{"formula": "Hg2GeI6", "sg": "C2/m", "xc": "r2SCAN+rVV10", "zz component of the Ge electric-field-gradient tensor in its principal axis system [×10²¹ V/m²]": -3.47, "η of the EFG at Ge": 0.22, "Ge quadrupolar coupling constant CQ (absolute value) [MHz]": 16.4, "highest pure quadrupole resonance frequency of germanium [MHz]": 2.73}
{"formula": "Mn2B3 (001)", "sg": "Cmcm, #63", "case": "top layer Mn2B3, then Mn2B3", "xc": "r2SCAN", "E_vac − EF [eV]": 5.01}
{"formula": "Sn2SrAs2", "sg": "R-3m, #166", "xc": "HSE06 + spin-orbit coupling", "ni at 300 K [cm⁻³]": 2.8e+18, "ni at 600 K [cm⁻³]": 1.7e+19, "ni at 900 K [cm⁻³]": 4.2e+19}
{"formula": "SrAl2O4", "sg": "Ama2", "observed": "SrAl2O4 (P21): refractive index = 1.649 (at 589 nm, least principal value)", "xc": "r2SCAN", "remark": "has imaginary modes", "clamped-ion dielectric permittivity ε(∞)": 2.75, "refractive index n": 1.66, "linear birefringence": 0.007, "normal-incidence reflectivity from ε∞": 0.061, "electronic polarizability [Å³ per formula unit]": 8.49, "highest polar LO phonon frequency [cm-1]": 949}
{"formula": "TlMgSm", "sg": "P-62m, #189", "observed": "volume = 25.92 Å³/atom (diffraction)", "xc": "r2SCAN+rVV10", "average volume per atom [Å³ per atom]": 25.9}
{"formula": "V2Ni2SrO8", "sg": "I41cd, #110", "case": "evaluated at temperature T = 600 K", "xc": "r2SCAN+U", "intragranular κ_lat along the a axis (grain size 100 nm) [W/(m·K)]": 1.2, "phonon thermal conductivity in the b direction inside one 100 nm grain [W/(m·K)]": 1.2, "lattice thermal conductivity along the c axis within a single 100 nm grain [W/(m·K)]": 1.6}
{"formula": "Mg2Cu3Zn", "sg": "P63/mmc", "xc": "r2SCAN", "magnetic moment [Bohr magnetons per atom]": 0.00}
{"formula": "Be2SrAsP", "sg": "I4mm, #107", "xc": "r2SCAN", "electron effective mass m* [m₀]": 0.59}